## Zr8C5N3 [R-3m]
DFT-r2SCAN results
plasma energy ħω_p along a: 5.7 eV
plasma energy along the c axis: 5.6 eV

## Rb2KCdF6 [P21/c]
DFT-r2SCAN results
ΔH_f: -2.5 eV atom⁻¹

## CuLiO [I4/mmm]
r2SCAN+U+rVV10 results
ΔH_f: -1.4 eV atom⁻¹
lab value: formation enthalpy = -391.1 kJ/mol (powder, 298 K, HCl solution calorimetry at room temperature)

## InMg2AgSe4 [I-42m], at a temperature of 300 K
r2SCAN+rVV10 results
median mean free path of heat-carrying phonons: 33 nm
thermal-conductivity-weighted median phonon group velocity: 1.7 km s⁻¹
median relaxation time τ of the heat carriers: 19 ps

## FeLaP [P4/nmm]
r2SCAN+rVV10 results
maximum spin moment within an atomic sphere: 0.87 μB

## In3ScZn2O8 [R-3m]
SG4 results
remark: without LO-TO splitting
highest Γ-point phonon frequency: 587 1/cm

## Ti2CaO4 [I41/a]
r2SCAN+U results
⟨V_Bader⟩(Ca): 13.2 Å³
⟨V_Bader⟩(Ti): 8.5 Å³
⟨V_Bader⟩(O): 14.6 Å³

## TaCoRuSn [F-43m]
DFT-r2SCAN results
magnetisation μ_0M: 0.38 T

## ZrCdCs2S4 [Fddd]
r2SCAN+rVV10 results
valence-band separation E_v1 − E_v2: 0.00 eV

## RuNi2 [C2/m]
DFT-r2SCAN results
density of states at the Fermi level: 1.10 per eV per atom

## GaSbO4 [I41md]
DFT-r2SCAN results
frequency of the most intense Raman mode: 667 1/cm
percentage of the total Raman spectral area in the strongest line: 36
differential Raman cross section per unit volume of the strongest line: 83 ×10⁻⁹ per cm per sr
spectrally integrated Raman efficiency (all bands): 230 ×10⁻⁹ per cm per sr
⟨ε_∞⟩: 4.08

## InAgTeS4 [Imma]
r2SCAN+SOC results
remark: The undoped crystal's own electrons and holes change the coefficient by 10 μV/K or more up to 10¹⁸ per cm³ at 600 K and up to 10¹⁹ at 900 K, and the second set's often at heavier doping and lower temperature too. Those values, of which some even have their sign reversed, hang on the gap, and on giving electrons and holes the same relaxation time. r2SCAN usually makes a gap too narrow. HSE06 gives these bands a gap of 1.16 eV
intrinsic carrier concentration at 600 K: 6.8e+16 cm⁻³
intrinsic carrier concentration at 900 K: 1.7e+18 cm⁻³

## PuBiNa2O6 [R3]
r2SCAN+U results
modulus of the Pu atomic spin moment with SO coupling: 1.26 μB

## GaCuTeS [Cc], Ga-site Mg, growth conditions most conducive to defect formation
r2SCAN with HSE06 band edges results
ΔH_f (E_F = E_VBM + E_g/2): 0.29 eV

## Cs3TlMn2Cl8 [P-3m1]
r2SCAN+U+rVV10 shifted to the HSE06 gap results
refractive index perpendicular to the c axis at 589 nm: 1.72
index of refraction along c at a wavelength of 589 nm: 1.77

## Al5Ir2Sr [Immm]
DFT-r2SCAN results
density of states at the Fermi level: 0.41 per eV per atom

## ZnNiBa2 [Amm2], (0 0 1) surface plane, non-spin-polarized
DFT-r2SCAN results
surface formation energy: 0.2 J/m²

## Zn5SeTe4 [I-4m2]
DFT-PBEsol results
ΔH_f: -0.4 eV atom⁻¹

## WCoLa3O6S3 [P63/m], O-site N
r2SCAN with HSE06 band edges results
remark: further charges may be stable
(-1/0) thermodynamic transition level above the valence band edge: 0.50 eV
(-1/0) thermodynamic transition level below the conduction band edge: 1.48 eV

## Ca5Ag4Sn [P4/mmm]
DFT-r2SCAN results
intraband plasma frequency: 5.32 eV
Fermi velocity v_F (rms): 6.64 ×10⁵ m/s
resistivity–mean free path product (ρλ): 12.8 ×10⁻¹⁶ Ω m²
smallest intraband plasma frequency: 3.63 eV
Drude plasma energy (maximum over directions): 5.99 eV
ρ_0λ along the best axis: 10.1 ×10⁻¹⁶ Ω m²

## Ga5Ta2 [P4/mbm]
DFT-r2SCAN results
interband contribution to ε_2 at 3 eV: 19
interband contribution to ε_2 at 5 eV: 13

## Ir5TiMg2B2 [P4/mbm]
DFT-r2SCAN results
magnesium electric field gradient (V_zz): -0.35 ×10²¹ V/m²
Mg-site field-gradient asymmetry parameter: 0.26
Mg quadrupolar coupling magnitude: 1.69 MHz
highest Mg NQR frequency: 0.501 MHz
titanium electric field gradient (V_zz): -2.25 ×10²¹ V/m²
Ti-site field-gradient asymmetry parameter: 0.00

## Y2NiAlO6 [P21/c]
r2SCAN+U results
hole mass along the b-axis: 1.5 m0
m_h* (5° from c*): 6.7 m0
m_h* (5° from a): 18 m0

## Na2C2O4N8·3H2O [C2]
DFT-r2SCAN results
ω_max: 3714 1/cm
frequency of the highest longitudinal optical (LO) mode at the Γ point: 3713 1/cm
phonon band center: 849 1/cm
θ_D (from mean phonon frequency): 1629 K
widest phononic band gap: 1807 1/cm
vibrational zero-point energy: 157.9 meV atom⁻¹